DFT results

When K2PI5 (space group I4mm) is calculated with r2SCAN+rVV10, the energy above the hull (EAH) is 69 meV per atom, the cohesion energy is 2.39 eV/atom, the crystal density is 3.70 g/cm³ and the formation energy E_f calculated with spin–orbit coupling (SOC) is -0.800 eV/atom.
When BaP (space group P-6m2) (on the lattice of CaP) is calculated with LAK, the D(E) averaged from about 0.2 eV below to about 0.2 eV above E_F is 0.186 states/eV per atom and the mean Fermi velocity ⟨v_F⟩ is 2.226 10⁵ m/s.
We ran r2SCAN+SOC on TiFe2Pt (space group P4/mmm) and found that its magnetocrystalline anisotropy energy per unit volume is -2.92 MJ/m³, its magnetocrystalline anisotropy energy is -0.49 meV per magnetic atom and its spin part of the magnetisation is 0.83 T.
We ran optPBE-vdW on HgSSeZn (space group #160) (biaxial ε_∥ = -0.5%, (0001) plane) (remark: without LO-TO splitting) and found that its ω_max(Γ) is 273 cm⁻¹.
When cubic BaZrO3 (space group Pm-3m) is calculated with r2SCAN, the formation energy per atom is -3.58 eV/atom. Measurements on it find a formation enthalpy of -1779.4 kJ/mol.
We ran r2SCAN+rVV10 on Cr2O8Zr (space group #164) and found that its hydrostatic pressure coefficient of the energy gap is -62.0 meV/GPa, its theoretical dE_g/d ln V is 0.84 eV, its theoretical V(∂E_g^dir/∂V) is -0.28 eV and its bulk modulus under hydrostatic loading is 13.5 GPa.
We ran r2SCAN on Br6Mg2Sr (space group #189) and found that its mean atomic volume is 27.4 Å3/atom.
When BiLaNa2S4 (space group #10) is calculated with LDA, the mean atomic volume is 23.5 Å3/atom.
When a Cl substitutional on S in orthorhombic GeS2 (space group #43) (crystallographic site 16b, atomic coordinates (0.09, 0.27, 0.41)) is calculated with r2SCAN+rVV10 with HSE06 band edges, the (0/+) thermodynamic transition level above the valence band edge is 1.86 eV, the (0/+) thermodynamic transition level below the conduction band edge is 1.66 eV, the (-/0) thermodynamic transition level above the valence band edge is 2.24 eV and the (-/0) thermodynamic transition level below the conduction band edge is 1.28 eV.
We ran r2SCAN+SOC on conduction electrons in As2SnZn (space group #115) (remark: The undoped crystal's own electrons and holes change the coefficient by 10 μV/K or more up to 10¹⁸ per cm³ at 600 K and up to 10¹⁹ at 900 K, and the second set's often at heavier doping and lower temperature too. Those values hang on the gap, and on giving electrons and holes the same relaxation time. r2SCAN usually makes a gap too narrow. HSE06 gives these bands a gap of 0.42 eV) and found that its 600 K Seebeck coefficient when doped to 1e+18 carriers per cubic centimeter is -171 μV/K, its 600 K Seebeck coefficient when doped to 1e+19 carriers per cubic centimeter is -181 μV/K and its 600 K Seebeck coefficient when doped to 1e+20 carriers per cubic centimeter is -81 μV/K.
When BaMn3(PO4)3 (space group Imma) is calculated with r2SCAN+U, the energy above the hull (EAH) is 0.0 meV per atom and the crystal density is 3.98 g/cm³.
When Al2Pd9Sn (space group #164) is calculated with HSE06, the D(E) averaged from about 0.4 eV below to about 0.4 eV above E_F is 0.484 states/eV per atom, the arithmetic mean of the Voigt and Reuss shear moduli is 42.45 GPa, the E_VRH is 117.5 GPa, the highest Gamma-point phonon wavenumber of the calculated cell is 230.7 cm⁻¹, the ν_VRH is 0.384 and the isotropic aggregate V_P is 4.662 km s⁻¹.
We ran PET-OMAD-S+D3(BJ) (machine-learned potential) on ZrOHI (space group R-3m) (at 2 GPa) and found that its mean atomic volume is 14.4 Å3/atom.
When NiScSi3 (space group #65) is calculated with r2SCAN, the mean imaginary part of the interband dielectric function from 800 to 2500 nm is 22.
When Rh12Si5 (space group #87) is calculated with r2SCAN, the formation energy per atom is -0.60 eV/atom.
We ran r2SCAN on C2GaSiTa4 (space group #187) and found that its silicon 3p occupation number per atom is 2.9, its occupied Si 3p band centre relative to E_F is -3.69 eV, its carbon 2p occupation number per atom is 3.2 and its occupied C 2p band centre relative to E_F is -5.22 eV.
When CCo6Zr2 (space group #225) is calculated with r2SCAN, the average atomic basin volume of zirconium from Bader analysis is 11.9 Å^3, the average atomic basin volume of cobalt from Bader analysis is 12.1 Å^3 and the average atomic basin volume of carbon from Bader analysis is 8.0 Å^3.
We ran r2SCAN on CoGe2Mn2RhTi2 (space group #115) and found that its rhodium 4d occupation number per atom is 8.3, its DOS-weighted average of E − E_VBM over occupied Rh 4d states is -3.93 eV, its germanium 4s occupation number per atom is 1.3, its DOS-weighted average of E − E_VBM over occupied Ge 4s states is -10.35 eV, its germanium 4p occupation number per atom is 3.1 and its DOS-weighted average of E − E_VBM over occupied Ge 4p states is -4.66 eV.
When AcAsO6V (space group #149) is calculated with r2SCAN+U, the in-plane (ab) hole effective mass is 4.7 m₀ and the hole effective mass along c is 15 m₀.
We ran HSE06 on CaGe2P2 (space group #105) and found that its theoretical bandgap is 0.81 eV.
When holes in Ba2Cu2O5 (space group Pna21) is calculated with r2SCAN+SOC (remark: The undoped crystal's own electrons and holes change the coefficient by 10 μV/K or more up to 10¹⁹ per cm³ at 900 K, and the second set's often at heavier doping and lower temperature too. Those values, of which some even have their sign reversed, hang on the gap, and on giving electrons and holes the same relaxation time. r2SCAN usually makes a gap too narrow; The holes are so heavy that they may hop rather than move in bands, which the calculation assumes), the 900 K Seebeck coefficient when doped to 1e+19 carriers per cubic centimeter is 636 μV/K, the 900 K Seebeck coefficient when doped to 1e+20 carriers per cubic centimeter is 492 μV/K and the 900 K Seebeck coefficient when doped to 1e+21 carriers per cubic centimeter is 295 μV/K.
We ran r2SCAN+U shifted to the HSE06 gap on CaCoCmO4 (space group #107) and found that its theoretical onset energy in excess of the band gap E_g is 0.33 eV, its direct optical absorption onset E_onset at 10 μm⁻¹ is 3.47 eV, its 589 nm absorption coefficient due to k-conserving transitions is 0.00 per μm and its ideal solar cell efficiency for a 0.5 μm thick absorber with direct absorption only is 5.3 %.
We ran r2SCAN on B3Cd5FO9 (space group #8) and found that its highest electromechanical coupling k² in the thickness-shear mode is 10.2 %, its max. e31,f (clamped film) is 1.16 C/m² and its energy harvesting figure of merit in the optimum orientation is 12.8 GPa.
We ran r2SCAN with HSE06's shift on amorphous 75TiO2·15GeO2·10PbO (remark: a learned potential made the glass) and found that its theoretical optical band gap E_g from the Tauc plot is 3.856 eV and its RI at 633 nm is 2.312.
We ran r2SCAN on K4Li3Tl2Ga3F18 (space group P-3m1) and found that its energy of the self-trapped hole level above the valence band maximum is 2.72 eV and its self-trapping energy for holes is 1.14 eV.
When GaN covered by a-B2Ti2O7 is calculated with dielectric-dependent PBE0 (remark: a learned potential made the glass), the theoretical band gap of the dielectric is 6.17 eV.
When Ca3Sr (space group #123) is calculated with r2SCAN, the principal component of the electric field gradient at the strontium site is -1.20 ×10²¹ V/m², the quadrupole asymmetry parameter for strontium is 0.00, the Sr NQCC (absolute value) is 8.84 MHz and the highest-frequency Sr NQR line is 1.47 MHz.
We ran r2SCAN on HoO4Rb2Y (space group #164) (remark: 4f levels left out) and found that its energy above the hull (EAH) is 1 meV per atom and its crystal density is 6.00 g/cm³.
We ran r2SCAN on half-Heusler InLiSn and found that its In–Sn nearest-neighbor distance is 2.91 Å and its Li–In nearest-neighbor distance is 2.91 Å.
When O3SeZn (space group #61) is calculated with r2SCAN, the average linear thermal expansion coefficient at 300 K is 12.4 ppm/K, the mean linear CTE at 300 K (full QHA) is 13.7 ppm/K, the average Gruneisen parameter at 300 K is 0.70, the rate of pressure rise with temperature at constant volume at 300 K is 1.6 MPa/K, the relative volume increase due to zero-point motion is 0.74 % of volume and the 300 K volume is 13.71 Å3/atom. Experiment gives it a volume of 13.40 Å³/atom (diffraction).
We ran r2SCAN on Fe5Si3 (space group I4/mcm) and found that its bulk modulus B_0 is 188 GPa. In the lab, Fe5Si3 (P63/mcm) shows a bulk modulus of 172 GPa (Synchrotron XRD to 96 GPa).
We ran r2SCAN on Ba2UN3 (space group Cmme) and found that its effective electron mass in the b direction is 0.76 m₀, its effective mass of electrons along the crystallographic c axis is 0.99 m₀ and its effective electron mass in the a direction is 2.5 m₀.